DFT results

We ran r2SCAN meta-GGA on TiRhAs in P-62m and found that its energy above hull is 99 meV/atom, its cohesive energy is 5.25 eV/atom, its states at Fermi level is 0.44 per eV per atom, its unenhanced Sommerfeld coefficient is 3.12 mJ/(mol K²) and its density is 8.32 g/cm³. We ran r2SCAN meta-GGA on LaCu2 in P6/mmm and found that its vibrational entropy (50 K) is 19.5 J/(mol K), its vibrational entropy (100 K) is 53.1 J/(mol K), its vibrational entropy (200 K) is 99.0 J/(mol K), its vibrational entropy (298 K) is 127.5 J/(mol K), its vibrational entropy (600 K) is 179.1 J/(mol K) and its vibrational entropy (1000 K) is 217.2 J/(mol K). When Ti₃C₂Ga in P6₃/mmc is calculated with PBEsol+DMFT, the electronic heat capacity coefficient γ is 4.860 mJ/(mol K²). When Li₇Sn₂ in Cmmm is calculated with r2SCAN meta-GGA, the energy above hull is 3 meV/atom, the cohesive energy is 2.36 eV/atom, the states at Fermi level is 0.14 per eV per atom, the unenhanced Sommerfeld coefficient is 2.97 mJ/(mol K²), the density is 2.98 g/cm³ and the formation energy with spin-orbit coupling is -0.411 eV/atom. In experiments on Li7Sn2 (Cmmm), the density is 2.96 g/cm³ (orthorhombic, from lattice constants) and the formation enthalpy is -360.9 kJ/mol (powder, calorimetry).